rutile ruthenium oxide (+0.5% axial strain in the [100] direction) was studied in HSE06, where its calculated band gap equals 0.00 eV. In the lab, unstrained RuO2 (P42/mnm) shows a band gap of 0 eV (a metal, no gap).

MnRuBi2P2 (space group Pm) was studied in HSE06, where its calculated band gap equals 0.00 eV.

tetragonal Sr-Mg compound Sr₅Mg (space group #123) (keeping the Ca₅Mg lattice) was studied in HSE06, where its calculated band gap equals 0.00 eV.

Within DD-r²SCANH, BaMgS2 (space group Pmmn) is found to have a calculated band gap of 3.95 eV.

Within r2SCAN, orthorhombic Sc-Pd-Ga compound ScPdGa (space group #62) is found to have a calculated band gap of 0.00 eV.

Mn11Pd21 (space group P4/mmm) was studied in r2SCAN, where its calculated band gap equals 0.00 eV.

Within DD-r²SCANH, cubic Cs₂CuRhF₆ (cesium copper rhodium fluoride) (space group #225) is found to have a calculated band gap of 2.87 eV.

LiScAuAl (space group F-43m) was studied in r²SCANh, where its calculated band gap equals 0.87 eV.

monoclinic SnCl₃ (tin chloride) (space group #12) (pressure: 6 GPa) was studied in LAK (remark: doubtful: the cells may differ in a second way, such as a distortion that only some of them made, so their differences needn't come from the stated change), where its calculated band gap equals 2.36 eV.

C4H4Cl2 (space group P-1) was studied in evGW@r²SCAN, where its calculated band gap equals 6.11 eV.

Within HSE06, CdZnO2 (space group R3m) is found to have a calculated band gap of 1.41 eV.

Within r2SCAN, Cs4Rb2Zn2O5 (space group C2/m) is found to have a calculated band gap of 2.13 eV.

tetragonal MgCuP (magnesium copper phosphide) (space group #129) was studied in r2SCAN, where its calculated band gap equals 0.43 eV.

triclinic Cu₂V₃WP₆O₂₄ (space group #1) was studied in HSE06, where its calculated band gap equals 0.00 eV.

Within HSE06, a random solid solution of ZnGeP₁.₅As₀.₅ (space group #122) is found to have a calculated band gap of 1.78 eV.

monoclinic Cs₂NH₅ (space group #8) was studied in sX-LDA, where its calculated band gap equals 3.22 eV.

orthorhombic NiEuB₃O₇ (space group #67) was studied in HSE06, where its calculated band gap equals 0.89 eV.

Within HSE06, Sr2Pa2O5Se2 (space group I4/mmm) is found to have a calculated band gap of 3.07 eV.

monoclinic RbCsO₂Cl (space group #8) was studied in SOGGA, where its calculated band gap equals 0.00 eV.

Within HSE06, monoclinic strontium gallate (space group #11) is found to have a calculated band gap of 4.97 eV. Measurements on SrGa2O4 (phase not stated) find an optical gap of 4.7 eV (optical absorption).

Within HSE06, tetragonal Rb₄Ca₃H₁₀ (rubidium calcium hydride) (space group #139) is found to have a calculated band gap of 4.30 eV.

Ni8Ge2Sb (space group C2/m) was studied in r2SCAN, where its calculated band gap equals 0.00 eV.

tetragonal Be₄CdTe₅ (beryllium cadmium telluride) (space group #119) was studied in LDA, where its calculated band gap equals 1.51 eV.

Within HSE06, orthorhombic Ag₃RuF₈ (silver ruthenium fluoride) (space group #21) is found to have a calculated band gap of 0.17 eV.